Calculated properties

We ran r²SCAN on the (001) surface of HfTeO5 in C2/c (ending in half a plane of Te over O, from the bulk band edges) and found that its valence band maximum below the vacuum level is 7.10 eV.
We ran HSE06 on the (001) face of PN₂H (phospham) in P2₁2₁2₁, no. 19 (H-terminated, with N and P beneath, from the bulk band edges) and found that its valence band maximum below the vacuum level is 7.86 eV.
When Mg₃MnO₂(BO₃)₂(111) surface in C2/m, no. 12 (O-terminated, with half a plane of Mg₂B₂, O, O, O and MgMn beneath, from the bulk band edges) is calculated with HSE06, the valence band maximum below the vacuum level is 7.75 eV.
When SrSn(PO₄)₂(201̄) surface in C2/c, no. 15 (terminated by half a plane of Sr, with O beneath, from the bulk band edges) is calculated with r²SCAN, the valence band maximum below the vacuum level is 7.29 eV.
When MnSn₅Se₆(001) surface in C2/m, no. 12 (terminated by half a plane of Sn, with Se beneath, from the bulk band edges) is calculated with r²SCAN+rVV10, the valence band maximum below the vacuum level is 4.05 eV.
When BaCa₂P₂(0001) surface in P3̄m1, no. 164 (Ca-terminated, with P beneath, from the bulk band edges) is calculated with r²SCAN+rVV10, the valence band maximum below the vacuum level is 3.18 eV.
When BeSb₂(001) surface in P4₁2₁2, no. 92 is calculated with r²SCAN, the valence band maximum below the vacuum level is 4.77 eV.
We ran PBEsol on the (100) face of GeSe (germanium selenide) in Imm2, no. 44 (11.3 Å film) and found that its valence band maximum below the vacuum level is 5.09 eV. In the lab, GeSe (orthorhombic layered, Pnma) shows a surface ionisation energy of 5.12 eV ((100) face, UPS).
We ran r²SCAN on Ba₂AlSbO₆(100) surface in Fm3̄m, no. 225 (Ba₂O₂-terminated, with AlSbO₄ beneath, from the bulk band edges) and found that its valence band maximum below the vacuum level is 3.42 eV.
We ran HSE06 on the (01-12) surface of Cr2(CN2)3 in R-3c (ending in N over C, from the bulk band edges) and found that its valence band maximum below the vacuum level is 7.01 eV.
When the (001) face of ZrTiO₄ (zirconium titanate) in I4₁/a, no. 88 is calculated with r²SCAN+rVV10, the valence band maximum below the vacuum level is 7.73 eV.
We ran HSE06 on the (101̄2) face of Cu₃PO₄ (copper(I) phosphate) in P3̄m1, no. 164 (terminated by 2 O (out of Cu₂O₂), with Cu, P, half a plane of O, 2 Cu (out of Cu₂O₂) and O beneath, from the bulk band edges) and found that its valence band maximum below the vacuum level is 6.45 eV.
When In₃GaSb₄(001) surface in I4̄2m, no. 121 (terminated by half a plane of In, with 2 Sb beneath, from the bulk band edges) is calculated with HSE06, the valence band maximum below the vacuum level is 4.52 eV.
We ran r²SCAN on Mg₂CdS₃(010) surface in Fdd2, no. 43 (MgCdS₂-terminated, with S beneath, from the bulk band edges) and found that its valence band maximum below the vacuum level is 6.71 eV.
We ran r²SCAN+U on CaFeTi₂O₆(100) surface in P4₂/nmc, no. 137 (terminated by 3 O, with O beneath, from the bulk band edges) and found that its valence band maximum below the vacuum level is 5.44 eV.
When Zn₂WO₄(001) surface in C2/c, no. 15 (10.8 Å film) is calculated with WC (remark: doubtful: the cells may differ in a second way, such as a distortion that only some of them made, so their differences needn't come from the stated change), the valence band maximum below the vacuum level is 4.84 eV.
We ran HSE06 on Rb₂C₆O₄Br₂·2H₂O(111̄) surface in P2₁/c, no. 14 (terminated by Br (out of BrH), with half a plane of Rb₂O₂, H (out of BrH) and OH beneath, from the bulk band edges) and found that its valence band maximum below the vacuum level is 5.29 eV.
When Bi₂Te₂O₇(001) surface in C2/m, no. 12 (terminated by half a plane of O, with Te beneath, from the bulk band edges) is calculated with r²SCAN, the valence band maximum below the vacuum level is 5.32 eV.
We ran r²SCAN on La₄MnOS₆(101̄0) surface in P6₃mc, no. 186 (terminated by half a plane of Mn, with S beneath, from the bulk band edges) and found that its valence band maximum below the vacuum level is 5.56 eV.
When the (0001) surface of Ba3(PO4)2 in R-3m (ending in Ba over 3 O, from the bulk band edges) is calculated with r²SCAN, the valence band maximum below the vacuum level is 4.48 eV.
When Cd₂SnSiP₄(101) surface in I4̄, no. 82 (terminated by half a plane of P, with Cd beneath, from the bulk band edges) is calculated with r²SCAN, the valence band maximum below the vacuum level is 5.59 eV.
When Mg₃CdS₄(210) surface in P4̄3m, no. 215 (terminated by half a plane of Mg, with 2 S beneath, from the bulk band edges) is calculated with r²SCAN, the valence band maximum below the vacuum level is 6.58 eV.
We ran r²SCAN+U on BaCrF₅(001) surface in P2₁2₁2₁, no. 19 and found that its valence band maximum below the vacuum level is 5.86 eV.
We ran HSE06 on MgHgS₂(101̄) surface in Cm, no. 8 (S-terminated, with MgHgS beneath, from the bulk band edges) and found that its valence band maximum below the vacuum level is 6.71 eV.